Calculated properties

We ran DFT (PBEsol) on chalcopyrite MgSiAs$_{2}$ (space group #122) (under biaxial strain of -1.5% in the (100) plane) and found that its average volume per atom is 23.0 Å³/atom.
When Ti3V3CN5 (space group P3m1) is calculated with DFT (r2SCAN), the mean density of states in a window of roughly ±0.4 eV centred on E$_{F}$ is 0.580 states/eV per atom.
When Br at the I position (Br$_\text{I}$) in a sheet of AcPtI (25% Br substitution) is calculated with DFT (r2SCAN) (remark: doubtful), the conduction band minimum below the vacuum level is 3.87 eV.
When Li$_{4}$ZnReO$_{6}$ (space group #5) is calculated with DFT (r2SCAN), the average volume per atom is 9.0 Å³/atom.
We ran DFT (r2SCAN) on Nb$_{3}$NiRu$_{2}$ (space group #65) and found that its 400–700 nm absorption cross section per volume of a sphere in water in the small-particle limit is 8.3 μm²/μm³ and its 700–1350 nm absorption cross section per volume of a sphere in water in the small-particle limit is 3.5 μm²/μm³.
We ran r2SCAN+rVV10 on SrCaMgSbAs (space group #36) and found that its absolute value of eQV_zz/h at the calcium nucleus is 1.15 MHz, its maximum calcium nuclear quadrupole resonance (NQR) frequency is 0.235 MHz, its principal component of the electric field gradient at the magnesium site is -0.92 ×10²¹ V/m², its electric field gradient asymmetry η at the magnesium nucleus is 0.74, its absolute value of eQV_zz/h at the magnesium nucleus is 4.43 MHz and its maximum magnesium nuclear quadrupole resonance (NQR) frequency is 1.22 MHz.
When MoN (space group #194) is calculated with DFT (r2SCAN), the unscreened plasma energy ħω_pl is 6.8 eV, the RMS Fermi speed is 0.72 ×10⁶ m/s, the logarithmic moment ω$_{ln}$ of the Eliashberg function is 26 meV, the λ-weighted rms phonon frequency √⟨ω²⟩ is 35 meV, the λ⟨ω²⟩ is 950 meV² and the energy below which phonons contribute 50% of the EPC constant λ is 22 meV.
We ran r2SCAN + spin-orbit coupling on holes in BaSrPdO$_{3}$ (space group #12) (remark: The undoped crystal's own electrons and holes change the coefficient by 10 μV/K or more up to 10¹⁹ per cm³ at 600 K and up to 10²⁰ at 900 K, and the second set's often at heavier doping and lower temperature too. Those values, of which some even have their sign reversed, hang on the gap, and on giving electrons and holes the same relaxation time. r2SCAN usually makes a gap too narrow. HSE06 gives these bands a gap of 2.01 eV) and found that its 600 K Seebeck coefficient when doped to 1e+18 carriers per cubic centimeter is -267 μV K⁻¹, its 600 K Seebeck coefficient when doped to 1e+19 carriers per cubic centimeter is 411 μV K⁻¹, its 600 K Seebeck coefficient when doped to 1e+20 carriers per cubic centimeter is 367 μV K⁻¹ and its 600 K Seebeck coefficient when doped to 1e+21 carriers per cubic centimeter is 180 μV K⁻¹.
When Y2Mn2Ni15 (space group R-3m) is calculated with DFT (r2SCAN), the principal component of the electric field gradient at the yttrium site is 4.04 ×10²¹ V/m², the electric field gradient asymmetry η at the yttrium nucleus is 0.00, the principal component of the electric field gradient at the manganese site is 4.15 ×10²¹ V/m², the electric field gradient asymmetry η at the manganese nucleus is 0.00, the absolute value of eQV_zz/h at the manganese nucleus is 33.1 MHz and the maximum manganese nuclear quadrupole resonance (NQR) frequency is 9.94 MHz.
When RbMn$_{4}$O$_{8}$ (space group #12) is calculated with Boltzmann equation in the hybrid HSE06 (remark: without scattering by spins), the HSE06 anisotropy ratio (max/min) of the lattice thermal conductivity at room temperature is 11.0, the HSE06 lattice thermal conductivity along the least conductive direction at room temperature is 1.24 W m-1 K-1 and the orientationally averaged κ$_{ph}$ at room temperature from the BTE with HSE06 force constants is 8.75 W m-1 K-1.
When PtCu$_{4}$Zn$_{5}$ (space group #123) is calculated with DFT (r2SCAN), the ρ × λ (worst axis) is 11.5 ×10⁻¹⁶ Ω m².
When RhIr3 (space group I4/mmm) is calculated with DFT (r2SCAN), the calculated band gap is 0.00 eV.
We ran DFT (r2SCAN) on SrNi2Rh (space group R-3m) and found that its principal component of the electric field gradient at the strontium site is -9.34 ×10²¹ V/m², its electric field gradient asymmetry η at the strontium nucleus is 0.00, its absolute value of eQV_zz/h at the strontium nucleus is 68.9 MHz, its maximum strontium nuclear quadrupole resonance (NQR) frequency is 11.5 MHz, its principal component of the electric field gradient at the nickel site is -1.02 ×10²¹ V/m² and its electric field gradient asymmetry η at the nickel nucleus is 0.00.
We ran hybrid DFT (HSE06) on Au$_{6}$In$_{5}$Bi (space group #155) (+3% uniaxial deformation along [1$\bar{1}$00]) and found that its calculated band gap is 0.00 eV.
When Bi$_{4}$B$_{18}$SeS$_{17}$ (space group #1) is calculated with r2SCAN+rVV10, the E$_{form}$ is -0.41 eV/atom.
We ran DFT (r2SCAN) on MgCdZn$_{2}$S$_{4}$ (space group #7) and found that its E$_{form}$ is -1.10 eV/atom.
When BaScInTe$_{4}$ (space group #82) is calculated with r2SCAN+rVV10, the E$_{form}$ is -1.16 eV/atom.
When interstitial Ho in HoTaO4 (space group C2/c) is calculated with r2SCAN with HSE06 band edges, the ZPL (h⁺ capture at q = +2) is 3.74 eV, the structural relaxation energy after a defect of charge +2 captures a hole is 0.60 eV, the ⟨ħω⟩ (h⁺ capture, initial q = +2) is 61 meV, the lower limit on the Huang–Rhys factor for hole capture by a center of charge +2 is 9.8, the classical hole capture barrier from the configuration coordinate diagram (initial charge +2) is 4.11 eV and the emission peak energy for radiative hole capture in charge state +2 is 3.14 eV.
Measurements on unstrained CuSbS2 (orthorhombic chalcostibite, Pnma) find a smallest direct gap of 1.41 eV (powder, UV-VIS-NIR diffuse reflectance). We ran hybrid DFT (HSE06) on chalcostibite CuSbS2 (space group Pnma) (-2.4% uniaxial strain along [010]) and found that its calculated minimum direct band gap is 1.925 eV, its strain energy is 3.385 meV/atom and its tension-positive uniaxial stress is -2.091 GPa.
We ran r2SCAN+rVV10 on Cs$_{4}$RuO$_{4}$ (space group #12) and found that its cesium phonon band centre is 72 cm^-1, its ruthenium phonon band centre is 199 cm^-1 and its oxygen phonon band centre is 335 cm^-1.
We ran r2SCAN with HSE06 band edges on a Te-site vacancy (V$_\text{Te}$) in ordered BeTe$_{0.6}$Se$_{0.4}$ (space group #119) (Wyckoff 4f, x = 0, y = 0.5, z = 0.64) and found that its trap level E$_{t}$ − E$_{v}$ (−/2−) is 2.44 eV and its trap depth E$_{c}$ − E$_{t}$ (−/2−) is 0.22 eV.
When Au$_{2}$O$_{3}$Se$_{3}$S (space group #1) is calculated with r2SCAN+rVV10, the E$_{form}$ is -0.56 eV/atom.
When BeMg$_{4}$Se$_{5}$ (space group #82) is calculated with DFT (PBEsol), the E$_{form}$ is -1.11 eV/atom.
We ran MACE-MPA-0 (machine-learned potential) on InAl$_{3}$SbAs$_{3}$ (space group #25) (remark: without LO-TO splitting) and found that its highest phonon wavenumber at q = 0 (without LO–TO splitting) is 327 cm^-1.